DFT-r2SCAN run on CoRh3Pt2 in C2/m finished: DOS at the Fermi level (SOC included) = 1.18 per eV per atom, spin-orbit-corrected cohesive energy E_coh = 5.13 eV atom⁻¹
DFT-HSE06 run on CdSiAsP in I2_12_12_1, orthorhombic, H(i) finished: E(+1/-1) - E_VBM = 1.24 eV, E_CBM - E(+1/-1) = 0.60 eV
r2SCAN+rVV10 run on LuBr2Cl in C2/m, monoclinic finished: electron effective mass = 1.20 mₑ
DFT-r2SCAN run on Dy2HfS5 in Pnma, orthorhombic, calculated at 600 K finished: phonon thermal conductivity (κ_ph) = 1.7 W/m-K, isotopically pure lattice thermal conductivity = 1.7 W/m-K, κ_L at 100 nm grain size = 1.3 W/m-K, lattice component of thermal diffusivity = 0.84 mm²/s, isochoric volumetric heat capacity = 2.01 MJ/(m³ K), C_v-weighted anharmonic phonon linewidth as % of frequency = 4.0
DFT-r2SCAN run on NpBr3 in P6_3/m, hexagonal finished: cell volume per atom = 30.5 Å³ per atom [experiment: volume = 29.73 Å³/atom (diffraction)]
DFT-PBEsol run on TiSiO4 in I-4m2, tetragonal finished: isotropic shear modulus μ (Hill approximation) = 95.48 GPa, isotropic Young's modulus in the Voigt–Reuss–Hill (VRH) scheme = 250.2 GPa, single-crystal elastic constant C11 = 396.4 GPa, single-crystal elastic constant C12 = 128.2 GPa, single-crystal elastic constant C13 = 155.7 GPa
PBEsol+D3(BJ) run on GaInS3 in Cmc2_1, orthorhombic finished: cell volume per atom = 21.1 Å³ per atom
DFT-r2SCAN run on Hf2ZrIn3 in Cmmm, orthorhombic finished: N_5d(E_F) of Hf in states/(eV·Hf atom) = 0.88, N_4d(E_F) of Zr in states/(eV·Zr atom) = 0.85, N_5s(E_F) of In in states/(eV·In atom) = 0.024, N_5p(E_F) of In in states/(eV·In atom) = 0.16
DFT-r2SCAN run on Sc3Pt2Ga in P4/mmm, tetragonal finished: resistivity–mean free path product along the worst axis = 24.4 ×10⁻¹⁶ Ω m²
DFT-r2SCAN run on hexagonal GaTe, Te 3d, reference: NiTe2, in space group 164 finished: binding energy with respect to the top of the valence band = 573.10 eV, BE shift = 0.48 eV, initial-state term of the binding energy shift ΔE_B = -0.43 eV, screening correction to the initial-state core-level shift = 0.90 eV
DFT-r2SCAN run on La5Y3O12 in I2_12_12_1, orthorhombic finished: bulk modulus K = 126 GPa
r2SCAN+rVV10 run on Bi23TcTe24Se24 (001) surface in Cm, monoclinic finished: surface energy = 0.40 J/m^2
r2SCAN+rVV10 run on La6PtSe5 in C2/m, monoclinic finished: DOS at the Fermi level (SOC included) = 0.48 per eV per atom
DFT-r2SCAN run on Ca2YAu in P4mm, tetragonal finished: interband contribution to ε_2 at 3 eV = 2.8, interband contribution to ε_2 at 5 eV = 4.1
r2SCAN with HSE06 band edges run on wurtzite GaN, Mg(Ga) finished: E(0/-1) - E_VBM = 0.14 eV, E_CBM - E(0/-1) = 3.06 eV [experiment: GaN (P63mc): defect level below the conduction band = 3.2 eV (for Mg, acceptor, approximate); GaN (wurtzite, P63mc): defect level above the valence band = 0.16 eV (for Mg, acceptor, 0/- ionization level)]
DFT-r2SCAN run on Ba6PdPt in P-31c, trigonal (remark: metallic, and in good metals electrons carry most of the heat) finished: bulk modulus divided by modulus of rigidity = 1.79, longitudinal elastic wave velocity (v_l) = 2.29 km/s, v_t = 1.29 km/s, average sound velocity = 1.44 km/s, Debye temperature = 116 K, minimum lattice thermal conductivity = 0.20 W/m-K
DFT-HSE06 run on α-cristobalite GeO2 in P4_12_12, tetragonal, Na(Ge), 1 of 8 replaced finished: theoretical widest band gap in the vicinity of the Fermi level = 3.480 eV, theoretical HOMO-LUMO energy gap ΔE_HL = 3.480 eV, net μ_spin per cell = 1 Bohr magnetons, highest spin moment of any atom = 0.452 Bohr magnetons [experiment: undoped GeO2 (rutile, P42/mnm): band gap = 4.68 eV (10 K, optical absorption)]
r2SCAN+rVV10 run on C8H5N5 in P-1, triclinic finished: shear modulus = 6.1 GPa, elastic modulus = 15.9 GPa, Poisson's coefficient ν = 0.30, crystal density = 1.43 g/cm3, bulk modulus −V(∂P/∂V) = 12.7 GPa, universal anisotropic index = 3.2
r2SCAN+rVV10 run on PtTeCl2 in P-1 finished: energy above hull (E_hull) = 1 meV/atom, cohesive energy (E_coh) = 3.45 eV atom⁻¹, crystal density = 6.67 g/cm3, E_form (SOC) = -0.610 eV atom⁻¹
DFT-r2SCAN run on Y5Al2Sb in I4/mcm, tetragonal finished: V_zz at the Sb nucleus = 1.43 ×10²¹ V/m², antimony electric field gradient (EFG) asymmetry parameter = 0.00, abs(C_Q) for Sb = 18.7 MHz
DFT-r2SCAN run on CaGdGa3O7 in Cmm2, orthorhombic finished: d_NN(Ga–O) = 1.79 Å, d_NN(Gd–O) = 2.35 Å, d_NN(Ca–O) = 2.41 Å
DFT-PBEsol run on Li2SiF6 in P321, trigonal, lattice fixed to that of Li2GeF6 finished: lowest ω_opt(Γ) (< 0 if imaginary) = 69.79 cm-1, average ε_∞ = 1.954, n_avg (long-wavelength limit, mean over directions) = 1.398, extraordinary minus ordinary refractive index = -0.009
DFT-r2SCAN run on Y2Ti2O5S2 in I4/mmm, tetragonal finished: Bader volume averaged over Y sites = 12.7 Å3, Bader volume averaged over Ti sites = 7.3 Å3, Bader volume averaged over O sites = 14.6 Å3, Bader volume averaged over S sites = 23.9 Å3
DFT-r2SCAN run on YAu in Cmcm finished: Y 4d orbital occupancy per atom = 2.1, Y 4d-band center vs. E_F (occupied states) = -2.38 eV, Au 5d orbital occupancy per atom = 9.5, Au 5d-band center vs. E_F (occupied states) = -5.18 eV